Li5Cu2Si2 (space group P-3m1)
functional: r2SCAN
E$_{f}$: -0.28 eV atom⁻¹

Tl$_{4}$BaI$_{6}$ (space group P4/mnc, no. 128)
functional: r2SCAN+rVV10
theoretical density: 6.41 g/cc
cohesive energy E$_{c}$: 2.88 eV atom⁻¹

Al$_{15}$AsO$_{24}$ (space group R3, no. 146)
functional: r2SCAN
theoretical density: 4.11 g/cc
decomposition energy (negative if stable): 74 meV/atom
cohesive energy E$_{c}$: 6.23 eV atom⁻¹

wulfenite (lead molybdate)
functional: r2SCAN, averaged at 300 K
average effective mass of holes: 1.57 m0

K$_{3}$CuF$_{5}$ (space group P$\bar{1}$, no. 2)
functional: r2SCAN
largest site-resolved magnetic moment: 0.80 Bohr magnetons

Mo2GeSi3 (space group P4mm)
functional: PET-MAD-S 1.6 (machine-learned potential)
polycrystalline shear modulus in the Voigt-Reuss-Hill approximation: 170.9 GPa
E$_{VRH}$: 390.5 GPa
second-order elastic constant C$_{11}$: 354.7 GPa
second-order elastic constant C$_{12}$: 104.2 GPa
second-order elastic constant C$_{13}$: 69.04 GPa
second-order elastic constant C$_{33}$: 447.6 GPa

ordered GaTe$_{0.75}$Se$_{0.25}$ (space group P3m1, no. 156), P$_{\mathrm{Te}}$ (site 2 of 3), substituted fraction x = 1/12
functional: PBE+D3(BJ)
remark: doubtful
substitutional energy: 0.63 eV

chalcopyrite NaPN$_{2}$
functional: r2SCAN
volume: 10.8 Å3/atom
observed: volume = 10.78 Å³/atom (diffraction)

half-Heusler LuPdSb
functional: PBEsol
remark: without LO-TO splitting
highest-frequency Γ mode without LO–TO splitting: 161 cm-1

Cd3HgS2Se2 (space group Pm)
functional: GLLB-SC
hole eff. mass (directional harmonic avg.): 0.241 m0

Na$_{2}$SrSiO$_{4}$ (space group P2$_{1}$3, no. 198)
functional: r2SCAN
theoretical density: 3.31 g/cc
decomposition energy (negative if stable): 81 meV/atom
cohesive energy E$_{c}$: 5.14 eV atom⁻¹

bismuth selenide (Bi$_{2}$Se$_{3}$) (space group R$\bar{3}$c, no. 167)
functional: r2SCAN+rVV10
theoretical minimum direct band gap: 1.10 eV
observed: Bi2Se3 (tetradymite, R-3m): band gap = 0.27 eV (298 K)

alpha-Al$_{4}$SiC$_{4}$
functional: HSE06
theoretical band-gap energy: 1.05 eV
observed: band gap = 2.4 eV (hexagonal, single crystal, UV-Vis-NIR transmittance)

ScInAlN$_{3}$ (space group P3m1, no. 156)
functional: PET-OMAD-S (machine-learned potential)
polycrystalline shear modulus in the Voigt-Reuss-Hill approximation: 119.5 GPa
E$_{VRH}$: 301.3 GPa
second-order elastic constant C$_{11}$: 388.1 GPa
second-order elastic constant C$_{12}$: 135.9 GPa
second-order elastic constant C$_{13}$: 101.8 GPa
second-order elastic constant C$_{33}$: 429.8 GPa

cubic Laves phase yttrium dialuminide
functional: phonons alone in PBEsol, at 300 K
electron mean free path λ (300 K): 6.3 nm

Fe6GaAs (space group P4/mmm)
functional: PBE
volume: 11.8 Å3/atom

lithium dihydrogen arsenate (LiH$_{2}$AsO$_{4}$) (space group P1, no. 1)
functional: r2SCAN+rVV10
total magnetic moment per atom: 0.00 Bohr magnetons per atom

EuAl$_{2}$H$_{8}$ (space group I4/m, no. 87)
functional: r2SCAN+U, with Eu²⁺ and U = 5 eV
r2SCAN+U energy of the lowest unoccupied 4f state: 11.7 eV
energy position of the topmost occupied 4f state from r²SCAN+U: 1.1 eV

La$_{3}$Pb (space group Pm$\bar{3}$m, no. 221)
functional: PBE
theoretical density: 7.85 g/cc
decomposition energy (negative if stable): -13 meV/atom
cohesive energy E$_{c}$: 4.30 eV atom⁻¹
total density of states (TDOS) at E$_{F}$: 1.48 per eV per atom

ZrWC (space group P3m1, no. 156)
functional: r2SCAN
mean density of states in a window of roughly ±0.2 eV centred on E$_{F}$: 0.326 states/eV per atom
Fermi velocity averaged over the Fermi surface: 2.230 10⁵ m/s

rock-salt TiN (space group Fm-3m)
functional: PET-OMAD-S (machine-learned potential)
Voigt-Reuss-Hill Poisson ratio ν$_{VRH}$: 0.254
polycrystalline longitudinal sound velocity: 9.546 km s⁻¹
isotropic aggregate V$_{S}$: 5.481 km s⁻¹
θ$_{D}$ from the mean sound velocity: 862.5 K
observed: Poisson's ratio = 0.25, longitudinal speed of sound = 9.4 km/s (Brillouin scattering), transverse speed of sound = 5.72 km/s (Brillouin scattering), Debye temperature = 636 K (rock-salt (B1))

AuBrCl2 (space group C2/c)
functional: HSE06
theoretical minimum direct band gap: 1.93 eV

Zn3HgSe4 (space group P-43m)
functional: PET-OMAD-S (machine-learned potential)
B$_{0}$: 59 GPa

chalcopyrite silver aluminum sulfide
functional: HSE06
volume: 21.4 Å3/atom
observed: volume = 20.80 Å³/atom (diffraction)

CaSeO2 (space group P-1)
functional: optB86b-vdW
volume: 16.1 Å3/atom

B1 zinc telluride
functional: HSEsol
theoretical band-gap energy: 0.00 eV
observed: ZnTe (F-43m): band gap = 2.26 eV

scandium nitride (ScN) (space group P6$_{3}$/mmc, no. 194)
functional: HSE06
theoretical lowest direct band-gap energy E$_{dir}$: 2.253 eV
observed: ScN (rock-salt, Fm-3m): smallest direct gap = 2.1 eV

(100) MgW surface (space group Cmmm, no. 65), 8.4-Å-thick slab
functional: PBE
work function φ: 3.60 eV

Na$_{8}$(O$_{2}$)(PO$_{4}$)$_{2}$ (space group P$\bar{1}$, no. 2)
functional: PBEsol
theoretical density: 2.50 g/cc

(110) Pd$_{2}$B surface (space group Pnnm, no. 58)
functional: PBE
surface energy per unit area: 1.28 J/m2

Cs3RbO2 (space group R3m)
functional: r2SCAN+rVV10
B$_{0}$: 14 GPa

perovskite MgGeO3 (space group Pnma)
functional: r2SCAN
electronic part of the relative permittivity (ε$_{el}$): 3.71
min ω$_{opt}$(Γ): -33 cm-1
highest phonon frequency at Γ with the non-analytical term correction: 811 cm-1